| Crystal | Symmetry | System | Theory | Result | experimental value |
|---|---|---|---|---|---|
| HfNCl | R-3m | at 300 K | r²SCAN+rVV10 | median mean free path (MFP) of heat-conducting phonons 34 nm; median velocity of the phonons responsible for heat conduction 2.6 km s⁻¹; τ_median of heat-conducting phonons 13 ps | - |
| Lu₂SeS | P4/mmm | - | DFT-PBEsol | volume 20.1 Å³ per atom | - |
| cobalt(II) pyrovanadate | P2₁/c | - | DFT-r2SCAN | volume 11.5 Å³ per atom | volume 11.71 Å³/atom (diffraction) |
| Pd₉CuSn₂ | P4/mmm | - | DFT-r2SCAN | ρλ figure of merit along the worst transport axis 14.2 ×10⁻¹⁶ Ω m² | - |